crystal	symmetry	method	electron–phonon coupling constant λ	Σλ_ν/λ for the three lowest phonon branches (ν = 1–3) [%]	superconducting T$_{c}$ [K]	anisotropic superconducting transition temperature [K]	electronic heat capacity coefficient renormalised by electron-phonon coupling [mJ/(K² mol of formula units)]	sum of the spin-up and spin-down DOS at the Fermi energy [per eV per atom]	experiment
YCoGa$_{5}$	P4/mmm, No. 123	DFT-r2SCAN	0.29	25	0.00	0.00	5.6	0.26	Sommerfeld coefficient = 6.643 mJ/(mol K²) (from the heat capacity, on a single crystal)